Ba2FeMoO6 (R-3m) was studied in r²SCAN, where its largest atomic moment equals 3.72 μB, its magnetisation equals 0.34 T, its size of the spin polarisation at Fermi level equals 100 % and its lead of parallel spins over the best other order equals 20 meV per magnetic atom. Measurements on Ba2FeMoO6 (Fm-3m) find an ordered moment of 4.1 μB (for Fe, 10 K, neutron powder diffraction). Measurements on Ba2FeMoO6 (cubic double perovskite) find a saturation moment per atom of 0.36 μB (polycrystal, slight Fe/Mo disorder, annealed 1300 C, magnetization).
massicot (PbO) was studied in r²SCAN+rVV10, where its exfoliation energy equals 22.4 meV/Å².